DFT results

We ran HSE06 on CsCl-type SrTe (space group Pm-3m) and found that its calculated bandgap is 1.08 eV. As measured, SrTe (Fm-3m) has a smallest direct gap of 3.6 eV (optical spectroscopy).

When AgZn2AlS4 (space group I-42m) is calculated with r2SCAN, the rms displacement of Ag along one axis at 0 K is 5.1 pm and the rms displacement of Ag along one axis at 300 K is 14.5 pm.

When Zn2SnPbSb4 (space group I-4) (under an applied pressure of 3 GPa) is calculated with PBEsol, the lowest zone-centre optic mode frequency (negative when imaginary) is 27.76 1/cm.

We ran SevenNet-0 (machine-learned potential) on the Pt_Ti defect (12-fold site) in Ti5Te4 (space group I4/m) (1 out of 15) (remark: doubtful) and found that its energy of substitution is -0.70 eV.

When Sc3RuIr2Ge3 (space group Amm2) is calculated with r2SCAN, the bulk modulus is 171 GPa.

When Mg3Cd3S4Se2 (space group P3m1) (ε_biax = +3% in the (0001) plane) is calculated with PBEsol+D3, the direction-averaged hole mass mh (harmonic mean) is 0.501 m_0.

When AgCuSn2S4 (space group Fmm2) is calculated with r2SCAN, the unscreened Drude plasma energy is 2.88 eV, the lowest principal unscreened plasma frequency is 0.94 eV, the lowest plasmon energy is 16.37 eV, the percentage of solar radiation absorbed by an opaque slab is 64 % and the hyperbolic bandwidth is 0.89 eV.

When Pa6P2Te3S (space group C2/m) is calculated with r2SCAN+rVV10, the CIELAB lightness L* is 65, the CIELAB red-green coordinate a* is 8, the b* (CIELAB color) is -2 and the CIE 1976 a,b chroma is 8.

We ran r2SCAN+rVV10 on PmScSiO5 (space group P-1) (remark: 4f levels left out) and found that its calculated minimum direct band gap is 4.83 eV.

We ran r2SCAN on HfTi2Si (space group Cmcm) and found that its avg. Bader vol. (Hf) is 18.8 Å3, its avg. Bader vol. (Ti) is 13.8 Å3 and its avg. Bader vol. (Si) is 23.2 Å3.

We ran PBEsol on Cu2Ge2STe3 (space group R3m) (remark: doubtful) and found that its average DOS within approximately ±0.2 eV of the Fermi level is 0.495 states/eV per atom.

We ran r2SCAN+U on Sr3FeScO6 (space group R-3c) and found that its root mean square atomic displacement (Sr, ∥ c, 298 K) is 0.075 angstrom, its root mean square atomic displacement (Sr, ⊥ c, 298 K) is 0.074 angstrom, its root mean square atomic displacement (Fe, ∥ c, 298 K) is 0.060 angstrom, its root mean square atomic displacement (Fe, ⊥ c, 298 K) is 0.070 angstrom, its root mean square atomic displacement (Sc, ∥ c, 298 K) is 0.061 angstrom and its root mean square atomic displacement (Sc, ⊥ c, 298 K) is 0.068 angstrom.

We ran HSE06 + SOC on Ag6SiO4(SO4) (space group I41/amd) and found that its smallest eigenvalue of the electron effective-mass tensor is 0.50 m_0, its electron effective mass along the heaviest direction is 0.73 m_0, its me* (DOS) is 0.63 m_0, its conduction band effective density of states Nc at 300 K is 1.3e+19 cm^-3, its hole effective mass mh* is 1.3 m_0 and its smallest eigenvalue of the hole effective mass tensor is 1.2 m_0.

When SrCuF5 (space group C2/c) is calculated with r2SCAN, the largest local spin moment inside an integration sphere is 1.19 Bohr magnetons and the energy of the lowest competing magnetic order relative to the lowest altermagnetic order is -48 meV per magnetic atom.

We ran r2SCAN on ScIrZn (space group P-62m) and found that its λ at the reflectance dip is 580 nm and its reflectivity at the dip wavelength is 40 %.

We ran HSEsol on PtNi5 (space group P-6m2) (-1.5% biaxial strain in the (0001) plane) (remark: doubtful) and found that its volume is 11.8 A^3/atom.

When BaSr2MgO (space group P4/mmm) is calculated with r2SCAN, the average DOS within approximately ±0.2 eV of the Fermi level is 0.599 states/eV per atom.

We ran r2SCAN on SrAuP (space group P-6m2) and found that its shear elastic modulus is 40.4 GPa, its Young's modulus of elasticity is 102 GPa, its lateral contraction ratio ν is 0.26, its calculated density is 7.55 g/cm3, its bulk modulus B is 67.9 GPa and its universal anisotropy factor AU is 0.31.

We ran HSE06 on a random mixed crystal of MgxZn1−xSiAs2 (x = 0.9) (space group I-42d) and found that its calculated electronic band gap Eg with SOC included is 1.78 eV and its calculated bandgap bowing coefficient b is -0.09 eV.

We ran r2SCAN+rVV10 shifted to the HSE06 gap on BaGa2Sb2 (space group Pnma) and found that its calculated absorption onset relative to the band gap is 0.09 eV, its direct-transition absorption onset at α = 10 × 10⁴ cm⁻¹ is 1.48 eV, its direct absorption coefficient at 589 nm is 22 per μm and its ideal PCE at 0.5 μm absorber thickness (direct transitions only) is 11.0 %.

When BaCr2(P2O7)2 (space group P-1) is calculated with r2SCAN+U, the average spin moment per Cr atom including induced moments is 3 Bohr magnetons.

We ran r2SCAN+U on Na2CoGeO4 (space group Pmn21) and found that its calculated density is 3.77 g/cm3 and its energy above the lowest-energy combination of other phases is 28 meV atom⁻¹.

We ran HSE06 on BaZrPb2O6 (space group P4mm) and found that its calculated smallest direct gap is 2.666 eV.

We ran the study of adsorption in HSE06+D4 (starting from r2SCAN's structures) on the (100) surface of Ca6HfO8 (space group Fm-3m) and found that its fluorine adsorption energy E_ads at the HSE06-D4 level is -1.154 eV.